Simulation summary

1. Li$_3$PO$_4$ (trilithium phosphate) [No. 164]: rVV10 (remark: without LO-TO splitting) highest zone-center phonon 985 cm⁻¹; vs observed: Li3PO4 (Pnma): highest zone-centre phonon 1153 cm⁻¹ (powder, infrared absorption)
2. ZrRhP [No. 216]: BLYP (remark: without LO-TO splitting) highest zone-center phonon 230 cm⁻¹
3. CaSiAs$_2$ [No. 33]: r²SCAN (remark: without LO-TO splitting) highest zone-center phonon 414 cm⁻¹
4. HgB$_2$C$_8$N$_8$ [No. 164], +3% (0001) biaxial strain: r2SCAN+D3(BJ) (remark: without LO-TO splitting) highest zone-center phonon 2327 cm⁻¹
5. SrYAgSe$_3$ [No. 11]: r2SCAN+rVV10 (remark: without LO-TO splitting) highest zone-center phonon 203 cm⁻¹
6. BaAg$_2$SiSe$_4$ [No. 121], +1% (001) biaxial strain: PBEsol (remark: without LO-TO splitting) highest zone-center phonon 400 cm⁻¹
7. Y$_2$HfIn$_2$ [No. 71]: PBEsol (remark: without LO-TO splitting) highest zone-center phonon 186 cm⁻¹
8. Ba$_2$GaO$_3$Br [No. 129]: r2SCAN+D3(BJ) (remark: without LO-TO splitting) highest zone-center phonon 611 cm⁻¹
9. Ti$_2$VIr$_2$CuGa$_2$ [No. 115]: r²SCAN (remark: without LO-TO splitting) highest zone-center phonon 298 cm⁻¹
10. MgMn3Te4 [P-43m]: PET-OMat-S (machine-learned potential) (remark: not the ground state; without LO-TO splitting) highest zone-center phonon 235 cm⁻¹
11. SnGe$_8$C [No. 160]: MACE-MPA-0 (machine-learned potential) (remark: without LO-TO splitting) highest zone-center phonon 462 cm⁻¹
12. K4H2ClBr [P2/m], +3% biaxial strain in the (001) plane, other dimensions held: r²SCAN (remark: without LO-TO splitting) highest zone-center phonon 571 cm⁻¹
13. tetragonal CHN, P = 0.5 GPa: HSE06+D3 (remark: without LO-TO splitting) highest zone-center phonon 3206 cm⁻¹
14. Ti$_5$PbSi$_2$ [No. 140]: SevenNet-0 (machine-learned potential) (remark: without LO-TO splitting) highest zone-center phonon 433 cm⁻¹
15. LiVCl$_4$ [No. 2]: r2SCAN+U+rVV10 (remark: without LO-TO splitting) highest zone-center phonon 384 cm⁻¹
16. NbRhGe [No. 216], +1.5% axial strain along [110] at fixed cross-section: PBEsol (remark: without LO-TO splitting) highest zone-center phonon 243 cm⁻¹
17. W$_5$Nb [No. 123]: PET-MAD-S 1.6 (machine-learned potential) (remark: without LO-TO splitting) highest zone-center phonon 228 cm⁻¹
18. Ce(HPO3)2 [P-3m1]: r2SCAN+rVV10 (remark: has imaginary modes; without LO-TO splitting) highest zone-center phonon 2491 cm⁻¹
19. WMoC$_2$ [No. 25]: r²SCAN (remark: without LO-TO splitting) highest zone-center phonon 689 cm⁻¹
20. Ba$_2$O(SeO$_4$) [No. 12]: r2SCAN0 (remark: without LO-TO splitting) highest zone-center phonon 937 cm⁻¹
21. CeFeGe3 [I4mm], at 7.5 GPa: HSE06 (remark: without LO-TO splitting) highest zone-center phonon 369 cm⁻¹
22. WPd2 [Immm]: PET-OMAD-S (machine-learned potential) (remark: without LO-TO splitting) highest zone-center phonon 221 cm⁻¹
23. K$_2$Co$_3$V$_2$O$_8$(OH)$_2$ [No. 12]: r2SCAN+U (remark: without LO-TO splitting) highest zone-center phonon 3563 cm⁻¹
24. BaMg$_4$Ga$_2$Sn [No. 123]: HSE06 (remark: without LO-TO splitting) highest zone-center phonon 248 cm⁻¹
25. ZrAuCd$_2$ [No. 123], constrained to the ZrAuIn$_2$ lattice: HSE06 (remark: without LO-TO splitting) highest zone-center phonon 192 cm⁻¹
26. TiPbSe [No. 129]: PBEsol (remark: without LO-TO splitting) highest zone-center phonon 262 cm⁻¹
27. RbScMgBr6 [P312]: MACE-MPA-0 (machine-learned potential) (remark: without LO-TO splitting) highest zone-center phonon 283 cm⁻¹
28. Ba$_2$Al [No. 139]: PBEsol (remark: without LO-TO splitting) highest zone-center phonon 173 cm⁻¹
29. YB [No. 63]: r2SCAN+rVV10 (remark: without LO-TO splitting) highest zone-center phonon 951 cm⁻¹
30. CaBe2Ge2-type UCo$_2$P$_2$: r²SCAN (remark: without LO-TO splitting) highest zone-center phonon 400 cm⁻¹
31. Sc3Mo [Immm]: r²SCAN (remark: without LO-TO splitting) highest zone-center phonon 250 cm⁻¹
32. In$_2$SiS$_3$ [No. 2]: r2SCAN+rVV10 (remark: without LO-TO splitting) highest zone-center phonon 564 cm⁻¹